{"formula": "Ti3AlB4", "sg": "Pmmm", "xc": "r²SCAN", "shear modulus [GPa]": 186, "Young's modulus [GPa]": 427, "Poisson ratio": 0.15, "density [g/cm³]": 4.33, "hydrostatic bulk modulus [GPa]": 200, "universal anisotropy index": 0.25}
{"formula": "BeAs2", "sg": "#14", "xc": "HSE06+SOC", "undoped Seebeck coefficient (best conducting, 900 K) [μV/K]": -28, "undoped Seebeck coefficient (second, 900 K) [μV/K]": 332, "undoped Seebeck coefficient (third, 900 K) [μV/K]": -285}
{"formula": "hexagonal BN(0001) with a PbF2(111) overlayer", "xc": "r2SCAN+rVV10 with HSE06 band edges", "valence offset (film less substrate) [eV]": -0.515, "conduction offset (film less substrate) [eV]": -0.604}
{"formula": "Cu2Ni2Ca3Sb4", "sg": "#164", "xc": "r²SCAN", "states at the Fermi level per eV per atom of its element (Ca 3d)": 0.32, "states at the Fermi level per eV per atom of its element (Ni 3d)": 0.88, "states at the Fermi level per eV per atom of its element (Cu 3d)": 0.074, "states at the Fermi level per eV per atom of its element (Sb 5s)": 0.019, "states at the Fermi level per eV per atom of its element (Sb 5p)": 0.43}
{"formula": "(001) FeSc2Si2 surface", "sg": "#12", "case": "terminated by Sc over Si", "xc": "r²SCAN", "moment within spheres of topmost atoms (Fe) [μB]": 2.10}
{"formula": "(100) ordered ZnTe0.5Se0.5 surface", "sg": "#115", "case": "terminated by ZnTe over ZnSe, from the bulk band edges", "xc": "r2SCAN+rVV10", "surface ionization energy [eV]": 5.6}
{"formula": "a-(Al2O3)0.389(ZrO2)0.361(HfO2)0.25", "xc": "r2SCAN+rVV10", "remark": "a learned potential made the glass", "mean Born charge (Al) [e]": 2.94, "mean Born charge (Hf) [e]": 4.70, "mean Born charge (O) [e]": -2.19, "mean Born charge (Zr) [e]": 4.85}
{"formula": "La3MgAlS7", "sg": "P63", "case": "Sc on Mg's site", "xc": "r2SCAN with HSE06 band edges", "zero phonon line (hole capture at charge 0) [eV]": 2.67, "relaxation energy (hole capture at charge 0) [eV]": 0.39, "mean phonon energy (hole capture at charge 0) [meV]": 30, "lower bound on the Huang Rhys factor (hole capture at charge 0)": 12.8, "classical barrier to nonradiative capture (hole capture at charge 0) [eV]": 3.35, "emission peak if radiative (hole capture at charge 0) [eV]": 2.28}
{"formula": "K3MnCl5", "sg": "I4/mcm", "xc": "r2SCAN+U+rVV10", "formation energy [eV per atom]": -2.0}
{"formula": "(112) IrCo surface", "sg": "#141", "case": "terminated by IrCo over IrCo", "xc": "r²SCAN", "moment within spheres of topmost atoms (Co) [μB]": 2.08}
{"formula": "Ba5InSi2", "sg": "I4/mcm", "xc": "r²SCAN", "nearest neighbours (Si–Si) [Å]": 2.46, "nearest neighbours (Ba–Si) [Å]": 3.43, "nearest neighbours (Ba–In) [Å]": 3.77}
{"formula": "AgSbS", "sg": "#31", "xc": "PET-OMat-S (machine-learned potential)", "lowest optical phonon at the zone centre (negative if imaginary) [cm⁻¹]": 32.09}
{"formula": "MnSe2O5", "sg": "#60", "case": "at 300 K", "xc": "r2SCAN+U", "lattice thermal conductivity within one 100 nm grain (a) [W/(m K)]": 1.6, "lattice thermal conductivity within one 100 nm grain (b) [W/(m K)]": 1.2, "lattice thermal conductivity within one 100 nm grain (c) [W/(m K)]": 1.5}
{"formula": "Tl2CaPtO6", "sg": "P21/c", "xc": "r²SCAN", "electrons per atom (filled shells, O 2p)": 4.9, "band centre from the valence band top (filled shells, O 2p) [eV]": -3.09}
{"formula": "Pt3Zn/Ga2AsP(110) contact", "xc": "r²SCAN", "interface energy [J/m²]": 0.09}
{"formula": "CoNiPd4", "sg": "Cmmm", "xc": "r²SCAN", "states at the Fermi level per eV per atom of its element (Co 3d)": 0.89, "states at the Fermi level per eV per atom of its element (Ni 3d)": 1.48, "states at the Fermi level per eV per atom of its element (Pd 4d)": 0.49}
{"formula": "chalcopyrite LiGaTe2", "sg": "I-42d", "case": "electrons", "xc": "r2SCAN+SOC", "Seebeck coefficient at 600 K (doping 1e+18 per cm³) [μV/K]": -680, "Seebeck coefficient at 600 K (doping 1e+19 per cm³) [μV/K]": -482, "Seebeck coefficient at 600 K (doping 1e+20 per cm³) [μV/K]": -290, "Seebeck coefficient at 600 K (doping 1e+21 per cm³) [μV/K]": -128}
{"formula": "Sc2Zr2BiSb", "sg": "I4mm", "xc": "r²SCAN", "states at the Fermi level per eV per atom of its element (Sc 3d)": 1.47, "states at the Fermi level per eV per atom of its element (Zr 4d)": 1.21, "states at the Fermi level per eV per atom of its element (Bi 6s)": 0.010, "states at the Fermi level per eV per atom of its element (Bi 6p)": 0.091, "states at the Fermi level per eV per atom of its element (Sb 5s)": 0.011, "states at the Fermi level per eV per atom of its element (Sb 5p)": 0.098}
{"formula": "Ga2ZnSeS3", "sg": "#1", "case": "at 600 K", "xc": "r²SCAN", "cubic forces at classical thermal displacements percent of harmonic": 25, "four phonon percent of heat carrying phonons scattering": 13, "tunnelling percent of conductivity": 2}
{"formula": "Be2Co3Si", "sg": "#164", "xc": "r²SCAN", "interband ε2 (3 eV)": 14, "interband ε2 (5 eV)": 3.4}
{"formula": "TiUBa2Te7", "sg": "#62", "xc": "r2SCAN+rVV10", "formation energy [eV per atom]": -1.3}
{"formula": "(331) full-Heusler SnFeCo2 surface", "xc": "r²SCAN", "work function [eV]": 4.3}
{"formula": "SnIn2Pd2", "sg": "#59", "xc": "r²SCAN", "shear modulus [GPa]": 32.6, "Young's modulus [GPa]": 88.3, "Poisson ratio": 0.35, "density [g/cm³]": 9.16, "hydrostatic bulk modulus [GPa]": 99.8, "universal anisotropy index": 0.17}
{"formula": "NbTa5", "sg": "#123", "xc": "PBEsol", "lowest optical phonon at the zone centre (negative if imaginary) [cm⁻¹]": 57.61}
{"formula": "Au5K", "sg": "#191", "xc": "r²SCAN", "mean Bader basin volume (K) [Å³]": 18.7, "mean Bader basin volume (Au) [Å³]": 21.9}
{"formula": "Mg2Si0.486Sn0.514", "sg": "#225", "case": "random substitutional alloy", "xc": "HSE06", "calculated band gap with spin-orbit coupling [eV]": 0.39, "calculated gap bowing [eV]": -0.43}
{"formula": "perovskite CaSnO3(010) with an InGaN2(100) [wurtzite (11-20)] overlayer", "xc": "r2SCAN+rVV10 with HSE06 band edges", "valence offset (film less substrate) [eV]": 1.75, "conduction offset (film less substrate) [eV]": -0.87}
{"formula": "CuAlSe2(103) with a CuInSe2(103) overlayer, fit 2", "xc": "r2SCAN+rVV10 with HSE06 band edges", "remark": "not checked against measurements", "valence offset (film less substrate) [eV]": 0.29, "conduction offset (film less substrate) [eV]": -1.28}
{"formula": "Ni2PdLu3", "sg": "#123", "case": "+2% biaxial strain in the (100) plane, other dimensions held", "xc": "MS0", "density of states within about 0.2 eV of the Fermi level [states/eV per atom]": 0.628}
{"formula": "MoW4V", "sg": "#164", "xc": "r²SCAN", "states at the Fermi level [per eV per atom]": 0.37}
{"formula": "Zn6PtPd", "sg": "#123", "xc": "r²SCAN", "states at Fermi level with spin-orbit coupling [per eV per atom]": 0.27}
{"formula": "CoGeO3", "sg": "#148", "xc": "HSE06", "sizes of the largest moments within atomic spheres (Co) [μB]": 2.60, "experimental value": "CoGeO3 (C2/c): ordered moment 2.86 μB (single crystal, for Co, 3 K, single-crystal neutron diffraction)"}